Simulation summary

Q: What does HSE06 give for triclinic C4H4O3N2 (P-1)?
A: The calculated electronic band gap is 3.65 eV.

Q: What does HSE06+D3(BJ) give for orthorhombic Cl4SSe3Y4 (Fmm2)?
A: The calculated lowest direct bandgap is 3.337 eV.

Q: What does r2SCAN give for tetragonal Mg-Au-Zn compound MgAuZn2 (I-4m2)?
A: The Im ε_inter at ħω = 0.5 eV is 47, the Im ε_inter at ħω = 0.75 eV is 97, the Im ε_inter at ħω = 1 eV is 85, the Im ε_inter at ħω = 1.25 eV is 45, the Im ε_inter at ħω = 1.5 eV is 29 and the Im ε_inter at ħω = 2 eV is 22.

Task: estimate the r2SCAN result for cubic nickel gold sulfide (Ni4AuS8) (F-43m).
Answer: unscreened Drude plasma frequency ħω_p 2.20 eV, ħω of the lowest plasmon 21.02 eV, plasmonic quality factor −ε1/ε2 at 633 nm 0.02, solar absorptance αs (opaque) 50 %, visible light transmittance of a 10 nm film 35 % and interband ε2 averaged over 800–2500 nm 23

Task: estimate the r2SCAN result for Li5Ba3Cu2 (P4/mbm).
Answer: electron–phonon coupling constant times mean square phonon energy (r2SCAN, including any spin–orbit correction) 73 meV² and ωln 9.3 meV

Task: estimate the r2SCAN result for orthorhombic CSi64 (Cmm2) (spin-unpolarized).
Answer: ΔHf 0.06 eV per atom

Q: What does HSE06 give for monoclinic BrCINPPb2 (Pm)?
A: The calculated electronic band gap is 2.42 eV.

Task: estimate the r2SCAN+rVV10 result for monoclinic indium vanadium telluride (InVTe3) (Pc).
Answer: V/N 30.4 Å^3/atom

Q: What does optB88-vdW give for rock-salt CaS (Fm-3m)?
A: The ΔHf is -2.39 eV per atom.
Experimentally, it has a formation enthalpy of -480 kJ/mol (298 K).

Task: estimate the r2SCAN result for tetragonal Ni-Rh compound Ni2Rh5 (I4/mmm).
Answer: C11 462 GPa, C12 123 GPa, C13 187 GPa, C33 343 GPa, C44 175 GPa and C66 112 GPa

Q: What does r2SCAN give for tetragonal Sr-Y-In compound SrY4In5 (P4/mmm)?
A: The average Bader volume per Sr atom is 21.4 Å³, the average Bader volume per Y atom is 18.7 Å³ and the average Bader volume per In atom is 36.3 Å³.

Q: What does r2SCAN give for orthorhombic Bi3GeMoO12V (Fdd2)?
A: The calculated electronic band gap is 3.14 eV.